Ruddlesden-Popper Ba2SnO4 [I4/mmm]
functional: a calculation of effective masses (r2SCAN on HSE06's structure, without spin-orbit coupling)
lowest hole effective mass in any crystal direction: 1.66 m0
effective hole mass mh* along the direction of largest mass: 2.61 m0
energy separation to the next band at the valence band maximum: 0.72 eV
smallest r²SCAN direct gap between the first and second conduction bands near the band edge: 1.06 eV
smallest energy separation to the next band among states near the valence band maximum: 0.15 eV

LaInBi2 [Cmcm]
functional: DFT-PBEsol
ρ(300 K): 32 μΩ-cm

Ge2CO6 [C2], +3% shear strain between [010] and [100]
functional: WC
hole eff. mass (directional harmonic avg.): 3.617 m0

KAs4O6Cl [P6/mmm], (0001) surface
functional: band alignment in G0W0 (on r2SCAN's bands)
surface G0W0 ionization potential: 7.82 eV
G0W0 electron affinity of the most stable surface: 2.15 eV

MnTl2Bi2 [Ibam, no. 72]
functional: DFT-r2SCAN
D_calc: 9.87 g/cm^3
formation energy ΔEcp relative to the most competing phases: 89 meV/atom
cohesive energy: 2.34 eV/atom
density of states at the Fermi energy: 0.42 per eV per atom

SbGaP2 [R3m, no. 160]
functional: DFT-PBEsol
D_calc: 4.178 g/cm^3
mean NN distance: 2.419 angstrom
lattice constant a: 3.812 angstrom
cell parameter along the c axis: 24.01 angstrom
average distance from the Sb site to its 4 nearest neighbors: 2.821 angstrom

EuHfP2 [R-3m, no. 166]
functional: DFT-r2SCAN
calculated VBM–CBM gap: 0.0 eV

B2 TiRu [Pm-3m]
functional: DFT-PBEsol
ρ(300 K): 5 μΩ-cm

L10 TiGa [P4/mmm]
functional: DFT-r2SCAN
magnetic moment: 0.0 Bohr magnetons per atom

ZrTi2S6 [C2/m, no. 12]
functional: r2SCAN+rVV10
average volume per atom: 20 Å3/atom

Rh2S3, (0001) film, about 8 Å thick, with In for the outermost Rh
functional: DFT-PBE
calculated minimum direct energy gap: 1.070 eV

Ti2VH7 [Cmcm, no. 63]
functional: DFT-PBEsol
formation enthalpy: -0.4 eV/atom

Pb2Au4SeS3 [P21]
functional: r2SCAN+rVV10
formation enthalpy: -0.3 eV/atom

GaAlO3 [R3m], -0.5% biaxial strain in the (0001) plane
functional: r2SCAN+D3(BJ)
hole eff. mass (directional harmonic avg.): 0.941 m0
strain energy: 0.315 meV/atom
direction-averaged in-plane stress σip (positive for tension): -1.265 GPa

ScAlN2 [R-3m]
functional: PET-OMAD-S+D3(BJ) (machine-learned potential)
average volume per atom: 10 Å3/atom

SnAl2C2 [P-3m1]
functional: DFT-PBEsol
formation enthalpy: 0.4 eV/atom

SrZn2P2 [P-3m1, no. 164]
functional: r2SCAN+rVV10
D_calc: 4.60 g/cm^3
formation energy ΔEcp relative to the most competing phases: -99 meV/atom
cohesive energy: 3.32 eV/atom

GaAl2BN4 [I-42m, no. 121], +0.8% equibiaxial strain in (100)
functional: DFT (LDA)
hole eff. mass (directional harmonic avg.): 0.617 m0

YRuGe [P4/nmm, no. 129]
functional: DFT-r2SCAN
magnetic moment: 0.0 Bohr magnetons per atom

BiCl [C2/m, no. 12]
functional: r2SCAN+rVV10, averaged at 300 K
mean hole effective mass mh*: 0.41 m0

Zn4Te3S [P-43m]
functional: PET-OMAD-S (machine-learned potential)
bulk modulus: 54 GPa

rock-salt ZrC [Fm-3m]
functional: DFT-PBEsol
D_calc: 6.737 g/cm^3
mean NN distance: 2.334 angstrom
lattice constant a: 4.669 angstrom
average distance from the Zr site to its 6 nearest neighbors: 2.334 angstrom
experimental value: density 6.5 g/cm³ (rocksalt, 298 K), a = 4.68 Å (fcc, pyrolytic deposit)

KNiO2 [Pmmn, no. 59]
functional: r2SCAN+U
formation enthalpy: -1.2 eV/atom

YbCo2Si2 [I4/mmm, no. 139]
functional: DFT-r2SCAN
remark: the magnetic order is undecided
highest magnetic moment on any atom: 0.34 μ_B
saturation magnetization: 0.05 T
absolute spin polarisation at the Fermi level: 52 %
ferromagnetic stabilization energy relative to the lowest competing magnetic order: 1 meV per magnetic atom
experimental value: saturation moment per atom 0.28 μB (in a saturating field, along a, 0.05 K, Faraday magnetometry)

PbTi2SnO6 [Pmm2]
functional: DFT-r2SCAN
magnetic moment: 0.0 Bohr magnetons per atom

ZnSeO3·H2O [Ama2, no. 40]
functional: r2SCAN+D4
D_calc: 3.98 g/cm^3
formation energy ΔEcp relative to the most competing phases: 8 meV/atom
experimental value: ZnSeO3(H2O) (monoclinic, P21/c): density 3.886 g/cm³ (calculated from lattice parameters, X-ray density)

ordered Al2.5Ga0.5N2P [P31m, no. 157]
functional: DFT-PBEsol
lattice constant a: 5.837 angstrom
cell parameter along the c axis: 5.463 angstrom

ordered Sc0.5Ga0.5N [R-3m, no. 166], +1% equibiaxial strain in (10-10)
functional: DFT-PBE
εzz (z normal to the (10-10) plane): -0.786 %

LaGd3O4Br4 [Amm2, no. 38]
functional: r2SCAN+D3
formation enthalpy: -3.2 eV/atom

TaMoN2 [P-6m2]
functional: PET-OMat-S (machine-learned potential)
lowest ω_opt(Γ) (< 0 if imaginary): 149.9 cm⁻¹

ordered Ba0.5Sr0.5Cd2 [Imm2, no. 44]
functional: r2SCAN, from the optical spectrum
conduction-electron plasma energy: 3.14 eV

RbMnReCl7 [P3m1, no. 156]
functional: r2SCAN+U
highest magnetic moment on any atom: 4.24 μ_B
saturation magnetization: 0.00 T
ferromagnetic stabilization energy relative to the lowest competing magnetic order: -32 meV per magnetic atom